Ge₃Si₇ [Imm2, no. 44]
functional: GFN1-xTB (tight binding)
volume per atom: 23 Å³ per atom

MnY₆As₂ [P-62m, no. 189]
functional: r2SCAN+rVV10
elastic stiffness constant C11: 120 GPa
elastic stiffness constant C12: 42.7 GPa
elastic stiffness constant C13: 40.3 GPa
elastic stiffness constant C33: 89.7 GPa
elastic stiffness constant C44: 49.7 GPa

NpRa₂S₄ [Pbam, no. 55]
functional: r2SCAN+rVV10
Np 6d orbital occupancy per atom: 2.3
Np 5f orbital occupancy per atom: 3.9
barycentre of the filled part of the Np 5f band referenced to the valence band edge Ev: -0.80 eV
S 3p orbital occupancy per atom: 5.0
barycentre of the filled part of the S 3p band referenced to the valence band edge Ev: -1.85 eV

epsilon-niobium(III) nitride, under 6 GPa
functional: DFT (r2SCAN)
unit cell dimension a: 2.959 Å
c lattice constant: 11.21 Å
mass per unit volume: 8.357 g/cm3
mean distance to the closest neighbouring atom: 2.200 Å
distance from nitrogen to the closest atom in its first coordination shell: 2.191 Å
maximum distance from N to its first-shell neighbors: 2.227 Å
expt.: NbN (B1 (NaCl), Fm-3m) at ambient pressure: density = 8.43 g/cm³; NbN (hexagonal epsilon, P63/mmc) at ambient pressure: a = 2.96, c = 11.25 Å (powder, 300 K, synchrotron angle-dispersive XRD refinement)

IrNiCe₂ [P2₁/m, no. 11]
functional: DFT (r2SCAN)
unsigned on-site spin magnetic moment (Ce, w/ SOC): 0.23 Bohr magnetons
total spin moment (SOC included): 0.48 μB per formula unit

GaIn₂Zn₂As₃Te₂ [P1, no. 1]
functional: r2SCAN+rVV10
mass per unit volume: 5.62 g/cm3
cohesive energy: 3.00 eV/atom

Sr3Pd4As4 [Pmmm]
functional: DFT (r2SCAN)
interband ε2 at 0.5 eV: 35
interband ε2 at 0.75 eV: 22
interband ε2 at 1 eV: 17
interband ε2 at 1.25 eV: 14
interband ε2 at 1.5 eV: 11
interband ε2 at 2 eV: 10

Ga₅Zn₃Sr₂ [Ibam, no. 72]
functional: DFT (r2SCAN)
shear modulus: 38.4 GPa
Young's modulus (Y): 94.9 GPa
Poisson's ratio σ: 0.23
mass per unit volume: 5.91 g/cm3
bulk modulus: 59.1 GPa
universal anisotropy index A^U: 0.26

NiPt₂Mg [Cmmm, no. 65]
functional: DFT (r2SCAN)
lowest optical-branch frequency at the BZ center (negative for an imaginary mode): 66.40 cm⁻¹

In₂ZnTi [P4/mmm, no. 123], Cd at the Zn position, 1-in-8 replacement
functional: DFT (PBEsol)
substitutional energy: 0.2 eV

CuPt-ordered AlGaAs₂, neutral Ga vacancy, Ga-rich
functional: DFT (r2SCAN)
unrelaxed defect formation energy: 4.25 eV

lanthanum orthoantimonate [I4₁/a, no. 88]
functional: DFT (r2SCAN)
volume per atom: 14 Å³ per atom

Na2ZnSe2 [Ibam]
functional: DFT (r2SCAN)
E(VB) − E(VB−1): 0.00 eV

AlNaTe₃ [Pnma, no. 62]
functional: r2SCAN+rVV10
shear modulus: 12 GPa
Young's modulus (Y): 31 GPa

SrHfO3 [R-3]
functional: DFT (r2SCAN)
Pugh's ductility index (B/G): 2.36
longitudinal sound velocity: 5.33 km/s
transverse wave speed cT: 2.78 km/s
mean acoustic wave velocity: 3.11 km/s
Debye temperature TD: 377 K
minimum lattice thermal conductivity: 1.0 W/m·K
expt.: SrHfO3 (orthorhombic perovskite, Pnma): longitudinal speed of sound = 6118 m/s (ceramic, 298 K, 91% dense, ultrasonic pulse-echo), transverse speed of sound = 3531 m/s (ceramic, 298 K, 91% dense, ultrasonic pulse-echo), Debye temperature = 490 K (ceramic, from elastic constants, 91% dense, ultrasonic pulse-echo)

Ir₈Mn [I4/mmm, no. 139], neutral N interstitial, Mn-rich case, periodic cell with 27 atoms
functional: SevenNet-0 (machine-learned potential)
formation energy: 1.4 eV

PtFe₃ [Pm-3n, no. 223]
functional: DFT (r2SCAN)
shear modulus: 89.2 GPa
Young's modulus (Y): 232 GPa
Poisson's ratio σ: 0.30
mass per unit volume: 11.4 g/cm3
bulk modulus: 193 GPa
universal anisotropy index A^U: 0.95

Al₆NiCo₃Ti₂ [I4mm, no. 107], under 6 GPa
functional: optB86b-vdW
density of states within about 0.4 eV of the Fermi energy: 0.614 states/eV per atom

Ag5Zn6Al [Immm]
functional: DFT (r2SCAN)
ΔHf: 0.0 eV/atom

GaLaOS₂ [Pbcm, no. 57], F at the S position, Wyckoff 4d, x = 0.34, y = 0.51, z = 0.25, most favourable chemical potentials for this defect
functional: r2SCAN with HSE06 band edges
formation energy at the VBM for charge state +1: -0.66 eV
formation energy at the VBM for charge state 0: 1.82 eV
formation energy at the VBM for charge state -1: 3.68 eV

InMg₃Sr₂ [R-3m, no. 166]
functional: DFT (r2SCAN)
In 5s orbital occupancy per atom: 1.7
indium 5s band centre (filled states only, Fermi level at zero): -5.31 eV
In 5p orbital occupancy per atom: 3.5
indium 5p band centre (filled states only, Fermi level at zero): -1.76 eV

Al₄Co₃Sc [Im-3m, no. 229]
functional: DFT (PBEsol)
volume per atom: 13 Å³ per atom

AlGaCu₂Te₄ [I-42m, no. 121]
functional: r2SCAN+rVV10
E_hull: 9 meV atom⁻¹
cohesive energy: 3.48 eV/atom
mass per unit volume: 5.65 g/cm3
formation energy per atom including spin-orbit coupling: -0.341 eV/atom

AlHfAu₂ [Fm-3m, no. 225], neutral Al vacancy, Al-rich
functional: DFT (r2SCAN)
remark: ends as Au on Al's site beside a vacancy of Au
unrelaxed defect formation energy: 1.28 eV